Within r²SCAN+rVV10, La$_{4}$GePS$_{2}$ (#10) is found to have a reflectivity at 450 nm of 30 %, a reflectivity at 550 nm of 27 %, a reflectivity at 633 nm of 27 % and a reflectivity at 650 nm of 27 %.

Ca$_{2}$CuZn$_{4}$Si$_{3}$ (#115) was studied in DFT-r2SCAN, where its orbital-resolved DOS at E$_{F}$ for Ca 3d (eV⁻¹ per Ca atom) equals 0.27, its orbital-resolved DOS at E$_{F}$ for Cu 3d (eV⁻¹ per Cu atom) equals 0.080, its orbital-resolved DOS at E$_{F}$ for Zn 3d (eV⁻¹ per Zn atom) equals 0.012 and its orbital-resolved DOS at E$_{F}$ for Si 3p (eV⁻¹ per Si atom) equals 0.30.

Within DFT-r2SCAN, Y2RuAuGa4 (Amm2) is found to have a ρ × λ (worst axis) of 27.3 ×10⁻¹⁶ Ω m².

Experimentally, YMoB4 (Pbam) has a volume of 10.51 Å³/atom (diffraction). YMoB4 (Pbam) was studied in DFT-HSE06, where its atomic volume equals 10 Å³ per atom.

ScMgCu4 (F-43m) was studied in DFT-r2SCAN, where its EFG tensor eigenvalue V$_{zz}$ for Sc equals 0.00 ×10²¹ V/m², its EFG tensor eigenvalue V$_{zz}$ for Mg equals 0.00 ×10²¹ V/m², its EFG tensor eigenvalue V$_{zz}$ for Cu equals -4.87 ×10²¹ V/m², its Cu quadrupolar asymmetry parameter η$_{Q}$ equals 0.00, its Cu quadrupolar coupling constant C$_{Q}$ (absolute value) equals 25.9 MHz and its max. NQR freq. (Cu) equals 13.0 MHz.

Within r²SCAN with HSE06 band edges, a $\mathrm{Li_{Cd}}$ center in Mg$_{5}$CdS$_{6}$ (#12) is found to have a (+1/-1) charge transition level above the VBM of 0.16 eV and a (+1/-1) charge transition level below the CBM of 2.91 eV.

Within DFT-r2SCAN, YMg6Zr (P-6m2) is found to have a volume-normalised absorption cross-section of a small spherical particle in water over 400–700 nm of 18 μm²/μm³ and a volume-normalised absorption cross-section of a small spherical particle in water over 700–1350 nm of 5.6 μm²/μm³.

Sn$_{6}$TeSe$_{3}$S$_{2}$ (#12) was studied in DFT-HSE06, where its theoretical band gap including spin-orbit coupling equals 0.00 eV.

Within DFT-r2SCAN, TiVIr$_{6}$ (#123) is found to have an interband part of Im ε(ω) at a photon energy of 3 eV of 35 and an interband part of Im ε(ω) at a photon energy of 5 eV of 9.8.

Within DFT-r2SCAN, Hf6TaSn (Pm-3) is found to have an interband part of Im ε(ω) at a photon energy of 3 eV of 14 and an interband part of Im ε(ω) at a photon energy of 5 eV of 8.0.

Within r²SCAN+rVV10 shifted to the HSE06 gap, RbNa2AcCl6 (R3) is found to have an energy at which direct absorption first reaches 1 per micrometre of 6.55 eV, a theoretical absorption onset energy minus bandgap of 0.07 eV, an energy at which direct absorption first reaches 10 per micrometre of 7.06 eV, a coefficient of direct absorption for 589 nm light of 0.00 per μm and a photovoltaic efficiency limit of a 0.5 μm film from direct optical transitions of 0.0 %.

Within DFT-r2SCAN, La$_{2}$Cu$_{3}$AuAl$_{4}$ (#115) is found to have a volume-normalised absorption cross-section of a small spherical particle in water over 400–700 nm of 22 μm²/μm³ and a volume-normalised absorption cross-section of a small spherical particle in water over 700–1350 nm of 6.2 μm²/μm³.